First-principles data

According to r²SCAN+rVV10 with HSE06 band edges, Fd-3m CoAl2O4(100) on Fd-3m Ge(100) has a band offset VBM(CoAl2O4) − VBM(Ge) of -2.11 eV and a band offset CBM(CoAl2O4) − CBM(Ge) of 2.31 eV.

According to HSE06 + SOC, electrons in the conduction band of CuAs3O8 (C2/m, #12) has a thermopower at 600 K for a doping level of 1e+18 cm⁻³ of -533 μV K⁻¹, a thermopower at 600 K for a doping level of 1e+19 cm⁻³ of -336 μV K⁻¹, a thermopower at 600 K for a doping level of 1e+20 cm⁻³ of -152 μV K⁻¹ and a thermopower at 600 K for a doping level of 1e+21 cm⁻³ of -38 μV K⁻¹.

At the DFT (r2SCAN) level, Cd3BeS4 (P-43m, #215) shows a principal component of the electric field gradient at the cadmium site of 7.90 ×10²¹ V/m², an EFG asymmetry (Cd) of 0.00, a principal component of the electric field gradient at the beryllium site of 0.00 ×10²¹ V/m², a principal component of the electric field gradient at the sulfur site of 2.00 ×10²¹ V/m², an EFG asymmetry (S) of 0.00 and a S quadrupolar coupling constant CQ (absolute value) of 3.36 MHz.

According to rev-vdW-DF2, ZrSnS4 (C2/m) has a volume per atom of 22.9 Å³ per atom.

According to DFT (r2SCAN), K2Hg2TeO6 (C2/m) has a m*_DOS (electrons) of 0.41 m_e, an effective density of states for electrons at T = 300 K of 6.5e+18 cm⁻³, an energy difference between the first and second conduction bands of 3.33 eV, a hole effective mass of 5.5 m_e, a hole density-of-states effective mass of 9.0 m_e and a NV (300 K) of 6.8e+20 cm⁻³.

At the r²SCAN+rVV10 with HSE06 band edges level, O on Cl's site in C7H6Cl2N4 (P21/c) (site 4e at 0.39 0.1 0.78) shows a zero-phonon line (ZPL) for hole capture at q = -1 of 1.96 eV, a Franck–Condon relaxation energy on hole trapping by the -1 charge state of 0.29 eV, an average vibrational quantum for hole capture by a center of charge -1 of 115 meV, a ΔEb (classical, nonradiative hole capture, q = -1) of 2.44 eV, a photoluminescence peak energy for radiative recombination of a valence-band hole with the defect in charge state -1 of 1.67 eV and a PL band width W(300 K) for hole capture by the -1 state of 0.43 eV.

At the DFT (r2SCAN) level, La2OsAgC (P4/mmm, #123) shows an ε2^inter(3 eV) of 9.7 and an ε2^inter(5 eV) of 5.9.

According to DFT (r2SCAN), TaWMo2 (Imm2, #44) has a color coordinate L* of 80, a CIE a* of 1, a CIE 1976 b* coordinate of 1 and a CIELAB chroma of 1.

At the M06-SX level, CdBr3 (C2) shows a calculated VBM–CBM gap of 3.84 eV.

According to r²SCAN+U, Y16Mo15O48Se (P-1, #2) has a shear elastic modulus of 66 GPa and a Young's modulus of 177 GPa.

At the DFT (r2SCAN) level, MgZr2O5 (Cmcm, #63) shows a D_calc of 4.42 g/cc, a formation energy with respect to competing phases of 54 meV per atom and an atomization energy per atom of 6.91 eV/atom.

At the DFT (r2SCAN) level, CaCr6Ge6 (Amm2, #38) shows a d ln μ/d ln V of the magnetic moment μ of 1.26 and a K of 81.7 GPa.

At the DFT (PBEsol) level, a (110)-oriented film of CaY2Ru (film thickness ~10 Å, plane indexed on the ordered lattice, Sr replacing the outermost Ca atoms) shows a workfunction of 2.97 eV.

According to DFT-LDA, ordered CaPd2Sn0.5Ge0.5Si (P4mm, #99) ((1,1) superlattice) has a density of states N(E) averaged over approximately EF ± 0.4 eV of 0.514 states/eV per atom.

According to hybrid DFT (HSE06), the (30-1) surface of HgZnS2 (Cm) (ending in Hg2Zn2S3 over S, from the bulk band edges) has a VBM depth below vacuum of 6.41 eV.

According to DFT (r2SCAN), Cs2Li2CeO4 (C2/m, #12) has a ΔE_hull of 0.0 meV per atom, an atomization energy per atom of 4.57 eV/atom and a D_calc of 5.35 g/cc.

At the DFT (r2SCAN) level, rock-salt gallium telluride (Fm-3m, #225) (T/K = 300) shows a median phonon mean free path for heat conduction of 4.9 nm, a thermal-conductivity-weighted median phonon group velocity of 1.9 km/s and a median lifetime of heat-carrying phonons of 2.5 ps.

According to HSE06 + SOC, holes in MgZn2As2 (P-3m1) has a thermopower at 600 K for a doping level of 1e+18 cm⁻³ of 458 μV K⁻¹, a thermopower at 600 K for a doping level of 1e+19 cm⁻³ of 374 μV K⁻¹, a thermopower at 600 K for a doping level of 1e+20 cm⁻³ of 189 μV K⁻¹ and a thermopower at 600 K for a doping level of 1e+21 cm⁻³ of 75 μV K⁻¹.

According to r²SCAN+rVV10, PbCl2-type europium(II) chloride has a n(Eu 5d) per atom summed over filled states of 0.9, an occupied Eu 5d band centre relative to the VBM of -5.77 eV, a n(Eu 4f) per atom summed over filled states of 7.0, an occupied Eu 4f band centre relative to the VBM of -0.10 eV, a n(Cl 3p) per atom summed over filled states of 5.4 and an occupied Cl 3p band centre relative to the VBM of -5.35 eV.

At the DFT (r2SCAN) level, TmMg2 (P63/mmc) shows an ε2^inter(3 eV) of 9.2 and an ε2^inter(5 eV) of 4.8.

According to r²SCAN+rVV10, 2H-vanadium diselenide has a CBM effective mass of 1.30 m_e.

At the DFT (r2SCAN) level, recoil-free γ-ray resonance absorption by antimony-121 in RhSbO4 (P2_1/c, #14) shows an antimony isomer shift referenced to InSb of 7.10 mm/s, a quadrupole coupling eQV_zz at the Sb site of 5.19 mm/s, a principal component of the electric field gradient at the antimony site of -11.8 ×10²¹ V/m² and an EFG asymmetry (Sb) of 0.12.

At the DFT (r2SCAN) level, Cu3Au8Ga2 (P2/m, #10) shows a Cu 3d partial density of states at the Fermi level per eV per Cu atom of 0.097, an Au 5d partial density of states at the Fermi level per eV per Au atom of 0.13, a Ga 4s partial density of states at the Fermi level per eV per Ga atom of 0.11 and a Ga 4p partial density of states at the Fermi level per eV per Ga atom of 0.49.

At the DFT (r2SCAN) level, Y2CoSe (Cmcm, #63) shows a volume per atom of 22.8 Å³ per atom.

At the DFT (r2SCAN) level, RuCuAl (P-3m1, #164) shows a ρλ product along [001] of 9.332 10⁻¹⁶ Ω m².

At the r²SCAN+U level, Ba2PbNpO6 (C2/m, #12) shows a principal component of the electric field gradient at the barium site of -8.85 ×10²¹ V/m², an EFG asymmetry (Ba) of 0.73, a Ba quadrupolar coupling constant CQ (absolute value) of 50.5 MHz, a highest zero-field quadrupole resonance frequency of the Ba nuclei of 27.4 MHz, a principal component of the electric field gradient at the lead site of -4.91 ×10²¹ V/m² and an EFG asymmetry (Pb) of 0.21.

According to r²SCAN with HSE06 band edges, Cr on Sn's site in In4Sn3O12 (P1) (site 1a at 0.4 0.69 0.86) has a zero-phonon line (ZPL) for hole capture at q = +1 of 1.40 eV, a Franck–Condon relaxation energy on hole trapping by the +1 charge state of 0.73 eV, an average vibrational quantum for hole capture by a center of charge +1 of 57 meV, a Huang–Rhys factor (lower bound) for hole capture in the +1 charge state of 12.7, a ΔEb (classical, nonradiative hole capture, q = +1) of 0.16 eV and a photoluminescence peak energy for radiative recombination of a valence-band hole with the defect in charge state +1 of 0.67 eV.

At the r²SCAN + SOC level, electrons in the conduction band of Ga2SnTe (I-42d, #122) (remark: The undoped crystal's own electrons and holes change the coefficient by 10 μV/K or more up to 10¹⁸ per cm³ at 600 K and up to 10¹⁹ at 900 K, and the second set's often at heavier doping and lower temperature too. Those values hang on the gap, and on giving electrons and holes the same relaxation time. r2SCAN usually makes a gap too narrow. HSE06 gives these bands a gap of 0.56 eV) shows a thermopower at 300 K for a doping level of 1e+18 cm⁻³ of -85 μV K⁻¹, a thermopower at 300 K for a doping level of 1e+19 cm⁻³ of -88 μV K⁻¹ and a thermopower at 300 K for a doping level of 1e+20 cm⁻³ of -86 μV K⁻¹.

According to r²SCAN+U+rVV10, Cs2CaCrBr6 (C2/m, #12) has a ΔE_hull of 16 meV per atom and a D_calc of 4.08 g/cc.

At the r²SCAN shifted to the HSE06 gap level, CaTiWO6 (P-31c) shows a RI at 589 nm (polarization ⊥ c) of 2.24 and a refractive index at 589 nm for light polarized along c of 2.06.

According to an estimate of Ce³⁺'s light (PBEsol ΔSCF and a learned potential's force constants), Gd6Al9SiO23N (C2, #5) (site: Gd1) has an estimated Ce³⁺ Stokes shift of 0.28 eV and an est. emission FWHM per band (Ce³⁺ doublet, 300 K) of 229 meV.

At the DFT (r2SCAN) level, Na3Ca2BiO6 (Fddd, #70) (remark: without LO-TO splitting) shows a highest-frequency Γ mode without LO–TO splitting of 536 1/cm.